Computed values

InTeI (space group P21/c); r²SCAN+rVV10; compression modulus: 15 GPa
silver zinc fluoride AgZnF4 (space group Pc, monoclinic); DFT (r2SCAN); compression modulus: 75 GPa
hafnium vanadium carbide HfV2C2 (space group R-3m, rhombohedral); PET-OMAD-S (machine-learned potential); compression modulus: 215 GPa
La-Cu-Sn compound LaCuSn (space group P63/mmc, hexagonal); DFT (r2SCAN); compression modulus: 71 GPa
Zr-Rh-Bi compound ZrRhBi (space group F-43m, cubic); DFT (r2SCAN); compression modulus: 134 GPa
Cu2Ge3O8 (space group C2/m, monoclinic); DFT (r2SCAN); compression modulus: 164 GPa
Sc-Zr-In compound Sc6ZrIn (space group P4/mmm, tetragonal); DFT (r2SCAN); compression modulus: 64 GPa
Cd4Hg2S3Se3 (space group P3m1, trigonal); SOGGA; compression modulus: 57 GPa
Nb-Zn-Ga compound Nb4ZnGa9 (space group Cmmm, orthorhombic); DFT-PBEsol; compression modulus: 123 GPa
Ba2Al2S5 (space group C2/c); r²SCAN+rVV10; compression modulus: 40 GPa
KUSe4 (space group C2/m); r²SCAN+rVV10; compression modulus: 24 GPa
sodium aluminum molybdenum oxide NaAlMo2O8 (space group P-3m1, trigonal); DFT-PBEsol; compression modulus: 52 GPa
Sc-Mg-Ag-Au compound ScMgAgAu (space group F-43m, cubic); DFT (r2SCAN); compression modulus: 94 GPa
Er-Co-Al compound Er2Co2Al (space group Immm, orthorhombic); DFT (r2SCAN); compression modulus: 91 GPa
V-Cr-Ga compound V5CrGa2 (space group P-4m2, tetragonal); DFT (r2SCAN); compression modulus: 128 GPa
Cu-Al compound CuAl (space group Pmma, orthorhombic); PET-OMAD-S (machine-learned potential); compression modulus: 117 GPa
Pt6In5B2 (space group P-62m); DFT (r2SCAN); compression modulus: 147 GPa
C4Mn16Si (space group C2/m, monoclinic); DFT (r2SCAN); compression modulus: 109 GPa
full-Heusler AlMn2Ti; DFT (r2SCAN); compression modulus: 73 GPa
C3Hf3N2Nb2 (space group I4/mmm, tetragonal); DFT-PBEsol; compression modulus: 284 GPa
CdSe (space group R3m); PET-MAD-S 1.6 (machine-learned potential); compression modulus: 48 GPa; vs lab value: CdSe (wurtzite, P63mc): bulk modulus 53 GPa
Cr2Fe3MnO24P6 (space group P1, triclinic); r²SCAN+U; compression modulus: 156 GPa
Co-Sn compound CoSn (space group Pm-3m, cubic), cell parameters taken from CoAl; DFT (LDA); compression modulus: 515 GPa
Ti-Mo-Pt compound TiMo2Pt (space group Ama2, orthorhombic); EAM (force field); compression modulus: 213 GPa
O5TeZn2 (space group C2/c, monoclinic); DFT (r2SCAN); compression modulus: 152 GPa
tin mercury sulfide SnHgS2 (space group R3m, rhombohedral); DFT (r2SCAN); compression modulus: 33 GPa
Zr-Ta-Nb compound ZrTa2Nb2 (space group R-3m, rhombohedral); DFT (r2SCAN); compression modulus: 160 GPa
AgO6TeV (space group P-31c, trigonal); r²SCAN+U; compression modulus: 86 GPa
Ca2NiZn (space group P21/m); DFT (r2SCAN); compression modulus: 39 GPa
Sr-Cu-Zn compound Sr3Cu4Zn4 (space group Immm, orthorhombic); DFT (r2SCAN); compression modulus: 53 GPa
Pd-Cu-Sn compound Pd3Cu3Sn2 (space group Pmmm, orthorhombic); DFT-PBEsol; compression modulus: 158 GPa
magnesium silver gallium selenide Mg2AgGaSe4 (space group I-42m, tetragonal); hybrid DFT (HSE06); compression modulus: 51 GPa